According to r2SCAN meta-GGA, Ba2AgSn in P21/m has a V/N of 39 Å³/atom.
At the HSE06 hybrid DFT level, VCu3 in Fm-3m shows a V/N of 12 Å³/atom.
At the r2SCAN+rVV10 level, RbSbH2Br8 in P-1 shows a V/N of 32 Å³/atom.
According to DFT (PBEsol), Co10Be11Al5 in P4/mmm has a V/N of 9 Å³/atom.
According to r2SCAN meta-GGA, Sc3Al4Se in P4/mmm has a V/N of 19 Å³/atom.
At the r2SCAN+SOC level, YC in Cmcm shows a V/N of 16 Å³/atom.
At the DFT (PBEsol) level, K2MnS2 in Ibam (-0.75% uniaxial strain along [100]) shows a V/N of 26 Å³/atom. As measured, unstrained K2MnS2 (Ibam) has a volume of 27.06 Å³/atom (diffraction).
At the HSE12 level, MgGaAlSeS2Te in P1 (+0.8% biaxial strain in the (001) plane) shows a V/N of 26 Å³/atom.